crystal	space group	system	lab value	method	remark	formation energy from the elements [eV atom⁻¹]
triclinic BaMoAgP3	P-1	-	-	r2SCAN	-	-0.65
Be8Ge8BiP15	P1	-	-	r²SCANh	-	-0.28
monoclinic Pd5NiGe4	Pm	-	-	SevenNet-l3i5 (machine-learned potential)	-	-0.43
cubic YIrCuIn	F-43m	-	-	r2SCAN	-	-0.43
monoclinic LaSnBr5	P2_1/m	-	-	r²SCAN+rVV10	-	-1.60
rhombohedral ordered Cd0.5Zn0.5Se0.5S0.5	R3m	-	-	r²SCAN+rVV10	-	-0.81
monoclinic La8Sn3Bi3	C2	-	-	r²SCAN+rVV10	-	-1.04
hexagonal SnZnTe2	P6_3mc	freestanding sheet, 1 layer	-	PBEsol+D3(BJ)	-	0.10
triclinic AgIn8(PF6)7F6	P1	-	-	r2SCAN	-	-2.57
Pd10CoNi	I4/mmm	-	-	PET-OMat-S (machine-learned potential)	-	-0.01
rhombohedral Ta4Nb3	R-3m	-	-	r2SCAN	-	0.00
SrMg2AsP	Cmmm	1 + 1 superlattice	-	r2SCAN	-	-1.02
PrHAt2	R3m	-	-	r²SCAN+rVV10	-	-1.25
Co4B6O13	I-43m	-	-	r²SCAN+U	-	-2.24
monoclinic NaSr2PuO6	P2_1/c	-	-	r²SCAN+U	-	-2.78
orthorhombic SrFeGa4	Pmma	-	-	r2SCAN	-	-0.26
V2OF5	P1	-	-	r²SCAN+U	-	-3.04
Ca3S2Te	P-3m1	-	-	r²SCAN+D4	-	-2.26
monoclinic VW2MoCr	P2_1/m	-	-	r2SCAN	-	0.03
orthorhombic platinum monogermanide	-	-	formation enthalpy = -90.79 kJ/mol (direct synthesis calorimetry)	r²SCAN+rVV10	-	-0.47
hexagonal TiTaAlN	P-6m2	-	-	HSE06	-	-1.02
tetragonal Mn3Fe4	I4/mmm	-	-	r2SCAN	doubtful: it includes the strain energy of another functional's geometry	0.26
tetragonal Cd2ZnSeTe2	I-4m2	-	-	LAK	-	-0.67
VWAl	Cmcm	-	-	r2SCAN	-	-0.15
orthorhombic In3Al3SiS8	P222	-	-	PBEsol	-	-0.79
orthorhombic Sr2SnBi2	Cmc2_1	-	-	r²SCAN+SOC	-	-0.75
Ba2MgB3C3O9N3	R3	-	-	HSE06	-	-2.00
orthorhombic Y3PtZn3	Imm2	-	-	r2SCAN	-	-0.64
hexagonal RaPtO3	P6_3mc	-	-	r2SCAN	-	-1.67
tetragonal SrRhIrAs2	I-4m2	-	-	r2SCAN	-	-0.80
monoclinic CuBi2F8	C2/m	-	-	r2SCAN	-	-2.36
tetragonal Y2RuInC	P4/mmm	-	-	r2SCAN	-	-0.53